Computed values

Cu$_3$SiO$_5$ in I-42m, No. 121
functional: r2SCAN
largest atomic moment: 0.63 μB
magnetisation: 0.00 T
lead of parallel spins over the best other order: -39 meV per magnetic atom

Mn2CoGa in P42/mnm
functional: r2SCAN
largest atomic moment: 3.51 μB
magnetisation: 0.00 T
size of the spin polarisation at Fermi level: 0.00 %
lead of parallel spins over the best other order: -151 meV per magnetic atom
lab value: Mn2CoGa (F-43m): net moment = 0.512 μB/atom (at 2 K, by magnetometry, on a single crystal)

Zr$_3$SnN in Pm-3m, No. 221
functional: r2SCAN
remark: the magnetic order is undecided
largest atomic moment: 0.23 μB
magnetisation: 0.24 T
size of the spin polarisation at Fermi level: 53 %
lead of parallel spins over the best other order: 6 meV per magnetic atom

Mn2Ni in I4/mmm
functional: r2SCAN
largest atomic moment: 3.73 μB
magnetisation: 0.00 T
size of the spin polarisation at Fermi level: 0.00 %
lead of parallel spins over the best other order: -137 meV per magnetic atom

Fe$_2$Pt in I4$_1$/amd, No. 141
functional: r2SCAN
largest atomic moment: 3.14 μB
magnetisation: 1.85 T
size of the spin polarisation at Fermi level: 60 %
lead of parallel spins over the best other order: 78 meV per magnetic atom

TiNi in P31m, No. 157
functional: PBEsol
remark: the magnetic order is undecided
largest atomic moment: 0.16 μB
magnetisation: 0.00 T
size of the spin polarisation at Fermi level: 0.00 %
lead of parallel spins over the best other order: -2 meV per magnetic atom

CsFe(O2)2 in I41/a
functional: r2SCAN+U
largest atomic moment: 3.77 μB
magnetisation: 0.00 T
lead of parallel spins over the best other order: -131 meV per magnetic atom

MnIr$_3$Sn$_2$ in C2/m, No. 12
functional: r2SCAN
largest atomic moment: 4.02 μB
magnetisation: 0.00 T
size of the spin polarisation at Fermi level: 0.00 %
lead of parallel spins over the best other order: -27 meV per magnetic atom

VWO$_4$ in Pbcn, No. 60
functional: r2SCAN+U+rVV10
largest atomic moment: 1.54 μB
magnetisation: 0.55 T
size of the spin polarisation at Fermi level: 100 %
lead of parallel spins over the best other order: 8 meV per magnetic atom

VBeSi in P6$_3$/mmc, No. 194
functional: r2SCAN
largest atomic moment: 1.10 μB
magnetisation: 0.42 T
size of the spin polarisation at Fermi level: 22 %

Ag$_8$NiSn$_3$Te$_4$S$_8$ in Cm, No. 8
functional: r2SCAN+rVV10
largest atomic moment: 1.14 μB
magnetisation: 0.00 T
size of the spin polarisation at Fermi level: 0.00 %
lead of parallel spins over the best other order: -31 meV per magnetic atom

Sc$_4$C in P-3m1, No. 164
functional: r2SCAN
remark: the magnetic order is undecided
largest atomic moment: 0.46 μB
magnetisation: 0.15 T
size of the spin polarisation at Fermi level: 21 %
lead of parallel spins over the best other order: 0.0 meV per magnetic atom

Co$_4$InAs$_3$ in P-6m2, No. 187
functional: r2SCAN+rVV10
largest atomic moment: 1.14 μB
magnetisation: 0.00 T
size of the spin polarisation at Fermi level: 0.00 %
lead of parallel spins over the best other order: -17 meV per magnetic atom

Mn$_2$CrSbS$_6$ in Cc, No. 9
functional: r2SCAN+rVV10
remark: the magnetic order is undecided
largest atomic moment: 4.06 μB
magnetisation: 0.36 T
size of the spin polarisation at Fermi level: 18 %
lead of parallel spins over the best other order: -1 meV per magnetic atom

Fe$_{14}$ZnGe in Cmmm, No. 65
functional: r2SCAN
largest atomic moment: 2.85 μB
magnetisation: 2.23 T
size of the spin polarisation at Fermi level: 33 %
lead of parallel spins over the best other order: 53 meV per magnetic atom

Fe$_4$Al$_3$Si in I4/mmm, No. 139
functional: r2SCAN
largest atomic moment: 1.80 μB
magnetisation: 0.00 T
size of the spin polarisation at Fermi level: 0.00 %
lead of parallel spins over the best other order: -37 meV per magnetic atom

MnO in I-4m2, No. 119
functional: HSE06
largest atomic moment: 4.00 μB
magnetisation: 0.00 T
lead of parallel spins over the best other order: -207 meV per magnetic atom
lab value: MnO (phase not stated): ordered moment = 4.58 μB (for Mn, type-II antiferromagnetic phase)

half-Heusler MnCoSb in F-43m, No. 216
functional: r2SCAN
largest atomic moment: 3.68 μB
magnetisation: 0.73 T
size of the spin polarisation at Fermi level: 68 %
lead of parallel spins over the best other order: 9 meV per magnetic atom
lab value: saturation moment per atom = 1.33 μB (C1b)

LiFe2Ru6Al3 in Immm
functional: r2SCAN
largest atomic moment: 2.93 μB
magnetisation: 0.00 T
size of the spin polarisation at Fermi level: 0.00 %
lead of parallel spins over the best other order: -82 meV per magnetic atom

Gd$_8$MnAl$_7$O$_{24}$ in P-1, No. 2
functional: r2SCAN
remark: the magnetic order is undecided
largest atomic moment: 6.87 μB
magnetisation: 0.66 T
lead of parallel spins over the best other order: -4 meV per magnetic atom

Cr$_{11}$Ru$_4$ in P4$_2$/mnm, No. 136
functional: r2SCAN
largest atomic moment: 1.99 μB
magnetisation: 0.00 T
size of the spin polarisation at Fermi level: 0.00 %
lead of parallel spins over the best other order: -37 meV per magnetic atom

Li9Al13Cr6O30 in P2/m
functional: r2SCAN+U
largest atomic moment: 2.82 μB
lead of parallel spins over the best other order: -381 meV per magnetic atom

CaV2O4 in P21/c
functional: r2SCAN+U
largest atomic moment: 1.50 μB
magnetisation: 0.00 T
lead of parallel spins over the best other order: -25 meV per magnetic atom
lab value: ordered moment = 1.06 μB (antiferromagnetic low-temperature phase, for V, neutron powder diffraction)

Mg$_2$MoO$_4$ in Fd-3m, No. 227
functional: r2SCAN+U
largest atomic moment: 1.03 μB
magnetisation: 0.00 T
lead of parallel spins over the best other order: -1 meV per magnetic atom